crystal & symmetry & case & theory & remark & result & expt. \\
\hline
zinc-blende Si$_{0.5}$Ge$_{0.5}$ & - & $\mathrm{F_{i}}$-$\mathrm{H_{i}}$, ordered arrangement of the alloy atoms & HSE06 & F_i can rearrange into a lower defect & E$_{b}$ (Fermi level in the middle of the gap, energy released on pairing) 1.10 eV; E$_{b}$ (Fermi level at the conduction band minimum, energy released on pairing) 0.01 eV; E$_{b}$ (neutral defects, energy released on pairing) 2.01 eV & - \\
SnPd$_{4}$BaAs$_{2}$ & P4/mmm & - & r²SCAN & - & density of states at the Fermi level with spin-orbit coupling 0.48 per eV per atom & - \\
Sc$_{5}$O$_{5}$N & C2/m & - & r²SCAN & - & Sc 3d PDOS at E$_{F}$ (states/eV/Sc atom) 0.51; O 2p PDOS at E$_{F}$ (states/eV/O atom) 0.037; N 2p PDOS at E$_{F}$ (states/eV/N atom) 0.042 & - \\
Ba3HfSn2O9 & P-3m1 & - & r²SCAN & - & hull distance 0.0 meV atom⁻¹; atomization energy per atom 5.85 eV atom⁻¹; ρ 7.55 g/cm^3; formation energy per atom including spin-orbit coupling -2.870 eV atom⁻¹ & - \\
Ga$_{7}$Ag$_{2}$Pd$_{2}$ & C2/m & - & r²SCAN & - & elastic stiffness C11 164 GPa; elastic stiffness C12 79.4 GPa; elastic stiffness C13 66.2 GPa; elastic stiffness C22 140 GPa; elastic stiffness C23 82.2 GPa; elastic stiffness C33 117 GPa & - \\
RhPm$_{7}$Br$_{12}$ & R$\bar{3}$ & - & HSE06 & 4f levels left out & calculated bandgap E$_{g}$ for a single spin orientation 0.58 eV & - \\
AuV$_{2}$TiN & P4/mmm & - & r²SCAN & - & ε$_{2}$^inter(0.5 eV) 30; ε$_{2}$^inter(0.75 eV) 22; ε$_{2}$^inter(1 eV) 26; ε$_{2}$^inter(1.25 eV) 29; ε$_{2}$^inter(1.5 eV) 29; ε$_{2}$^inter(2 eV) 25 & - \\
V2FeGe & P21/m & - & r²SCAN & - & average V Bader charge 0.70 e; average Fe Bader charge -0.40 e; average Ge Bader charge -1.00 e & - \\
Sr3Cr2O8 & C2 & - & r2SCAN+U & - & magnetic moment per atom 0.15 Bohr magnetons per atom & Sr3Cr2O8 (monoclinic, orbitally ordered, C2/c): saturation moment per atom 0.1515 μB (single crystal, in a saturating field, 1.5 K, pulsed high-field magnetisation) \\
Sn$_{3}$Pt$_{2}$IrY$_{3}$ & P$\bar{6}$2m & - & HSE06 & - & calculated band gap E$_{g}$ 0.00 eV & - \\
SnIr$_{5}$Hf$_{2}$ & Pbam & iridium-193 Mössbauer spectra & r²SCAN & - & average Mössbauer isomer shift (IS) referenced to iridium metal 0.01 mm/s & - \\
GdNaGeO$_{4}$ & Pnma & - & r²SCAN & - & Na root mean square displacement (1D RMSD) at 0 K 0.064 angstrom; Gd root mean square displacement (1D RMSD) at 0 K 0.032 angstrom; Ge root mean square displacement (1D RMSD) at 0 K 0.036 angstrom; O root mean square displacement (1D RMSD) at 0 K 0.059 angstrom & - \\
amorphous Al$_{2}$O$_{3}$ covered by crystalline Rh, interfacial oxygen 4.5 nm⁻² & - & - & r²SCAN & a learned potential made the glass; this method failed its lab check & EWF 5.922 eV & - \\
AuAgK$_{2}$Te$_{2}$ & C2/m & - & r²SCAN & - & formation energy from the elements -0.69 eV atom⁻¹ & - \\
UHCl$_{6}$ & P$\bar{1}$ & - & r2SCAN+rVV10 & - & magnetic moment per atom 0.12 Bohr magnetons per atom & - \\
MnAg$_{3}$Se$_{4}$ & I$\bar{4}$2m & - & HSE06 & - & calculated bandgap E$_{g}$ for a single spin orientation 3.10 eV & - \\
BiNaSiS$_{4}$ & P2$_{1}$/c & - & r²SCAN & - & hull distance 1 meV atom⁻¹; atomization energy per atom 3.67 eV atom⁻¹; ρ 3.78 g/cm^3; formation energy per atom including spin-orbit coupling -0.788 eV atom⁻¹ & - \\
Mn$_{2}$ScB$_{2}$ & I4/mmm & - & r²SCAN & metallic, and in good metals electrons carry most of the heat & B/G ratio 1.19; longitudinal acoustic velocity 7.57 km/s; transverse sound velocity 4.76 km/s; mean sound velocity v$_{m}$ 5.24 km/s; T$_{Debye}$ 702 K; lower limit of lattice thermal conductivity 1.9 W/(m·K) & - \\
Ga2AlBAs4 & Cm & (010) surface, 7.7 Å film & optPBE-vdW & - & surface IP 5.24 eV & - \\
Al$_{3}$BC$_{3}$ & P6$_{3}$/mmc & - & r²SCAN & - & volume per atom 11.4 A^3/atom & - \\
ordered Hf$_{0.5}$Ti$_{0.5}$O$_{2}$ & P$\bar{1}$ & $\mathrm{V_{Hf}}$ & r2SCAN with HSE06 band edges & - & (+2/+3) charge transition level above the VBM 0.75 eV; (+2/+3) charge transition level below the CBM 4.17 eV & - \\
RbBa2SbO & P4/mmm & - & PBEsol & - & lowest zone-centre optic mode frequency (negative when imaginary) -65.84 cm^-1 & - \\
Ga$_{2}$InAsSb$_{2}$ & P3m1 & biaxial ε$_{∥}$ = -4.5%, (10$\bar{1}$0) plane & PBEsol+D3 & - & DOS within ~0.2 eV of E$_{F}$ 0.069 states/eV per atom & - \\
C$_{14}$H$_{14}$F$_{6}$N$_{2}$O$_{6}$S$_{2}$ & P$\bar{1}$ & - & r2SCAN+rVV10 & - & effective hole mass along a direction 11 degrees from the crystallographic b axis 6.3 m₀; hole mass 18° off the ab-plane normal 11 m₀; effective hole mass along a direction tilted 15° from the normal to the b–c plane 24 m₀ & - \\
Sr2Pd3CuSi2 & P3m1 & - & r²SCAN & - & unscreened Drude plasma energy 5.72 eV; minimum unscreened plasma energy over polarizations 1.16 eV; lowest plasmon frequency 12.13 eV; localized surface plasmon resonance quality factor −ε$_{1}$/ε$_{2}$ at 633 nm 0.83; percentage of solar radiation absorbed by an opaque slab 36 %; visible transmittance T$_{vis}$ at a film thickness of 10 nm 51 % & - \\
In3Te2Se2 & C2/m & - & G0W0@r2SCAN & - & excited-electron lifetime at 2 eV from one-shot GW 5.8 fs; electron IMFP at 2 eV (G0W0) 2.4 nm; electron IMFP at 5 eV (G0W0) 1.7 nm; G0W0 hole lifetime at 2 eV 7.0 fs; hole IMFP at 2 eV (G0W0) 3.3 nm & - \\
Al$_{7}$Ag$_{2}$La$_{2}$Sr & C2/m & $\mathrm{Cd_{Ag}}$, 1 out of 6 & r2SCAN+SOC & doubtful: it includes the strain energy of another functional's geometry & substitutional energy 0.21 eV & - \\
PrBr2Cl & P21/m & - & r2SCAN+rVV10 & - & volume per atom 28.5 A^3/atom & - \\
CuGaS$_{2}$ (copper gallium sulfide) & Pmn2$_{1}$ & n-type carriers & r2SCAN + spin-orbit coupling & The undoped crystal's own electrons and holes change the coefficient by 10 μV/K or more up to 10¹⁸ per cm³ at 300 K, up to 10¹⁹ at 600 K and up to 10¹⁹ at 900 K, and the second set's often at heavier doping and lower temperature too. Those values hang on the gap, and on giving electrons and holes the same relaxation time. r2SCAN can close a real gap. HSE06 gives these bands a gap of 0.73 eV & (S²σ/τ)_max at T = 300 K 1.6 ×10¹⁰ W/(m K² s); (S²σ/τ)_max at T = 600 K 9.5 ×10¹⁰ W/(m K² s); (S²σ/τ)_max at T = 900 K 23 ×10¹⁰ W/(m K² s) & - \\
AuRhBa$_{2}$ & P2$_{1}$/m & - & r²SCAN & - & resistivity–mean free path product along the worst axis 144 ×10⁻¹⁶ Ω m² & - \\
Zn$_{3}$Au$_{2}$ & P$\bar{3}$m1 & - & HSE06 & - & calculated band gap E$_{g}$ 0.00 eV & - \\
SrMn2O4 & Pbcm & - & r2SCAN+U & - & number of electrons in occupied 3d states per Mn atom 4.9; VBM-referenced center of mass of the occupied Mn 3d partial DOS -2.99 eV; number of electrons in occupied 2p states per O atom 5.1; VBM-referenced center of mass of the occupied O 2p partial DOS -2.37 eV & - \\